Calculated properties

orthorhombic Bi1 Na1 O6 Zr2 [Imm2] / r2SCAN+D3(BJ)-ATM / formation energy: -2.83 eV/atom
tetragonal Au1 Ca2 N1 Pt1 [P4/mmm] / DFT (r2SCAN) / formation energy: -0.83 eV/atom
triclinic C20H20CuN10O8 [P-1] / r2SCAN+rVV10 / formation energy: -0.15 eV/atom
tetragonal Cu4 Ga32 S1 Sc8 [P4/mmm], no spin / DFT (r2SCAN) / formation energy: -0.34 eV/atom
hexagonal Bi1 Si3 Zr5 [P63/mcm] / DFT (r2SCAN) / formation energy: -0.60 eV/atom
orthorhombic Fr2 P2 Si1 [Ibam] / r2SCAN+rVV10 / formation energy: -0.58 eV/atom
monoclinic Au3 Pt1 Zr4 [Cm] / DFT (r2SCAN) / formation energy: -0.73 eV/atom
orthorhombic Al3 As4 In3 P2 [C222] / DFT (PBEsol) / formation energy: -0.34 eV/atom
hexagonal C2 Cr1 Mo1 [P-6m2] / DFT (r2SCAN) / formation energy: -0.03 eV/atom
triclinic cobalt metavanadate / r2SCAN+U / formation energy: -2.12 eV/atom
hexagonal Ti5 W1 [P6/mmm] / DFT (PBEsol) / formation energy: 0.05 eV/atom
MoMnB3 [Cmcm] / DFT (r2SCAN) / formation energy: -0.39 eV/atom
Ca3Sc2Os [P4/mmm] / r2SCAN+SOC / formation energy: -0.10 eV/atom
tetragonal Ag1 Co2 Ti2 [P4/mbm] / DFT (r2SCAN) / formation energy: -0.13 eV/atom
tetragonal Fe2 Ir1 Ni1 [I4/mmm] / DFT (r2SCAN) / formation energy: -0.11 eV/atom
tetragonal Au2 Y1 [I4/mmm] / vdW-DF3-opt2 / formation energy: -0.92 eV/atom [experiment: formation enthalpy = -253.8 kJ/mol (high-temperature direct synthesis calorimetry)]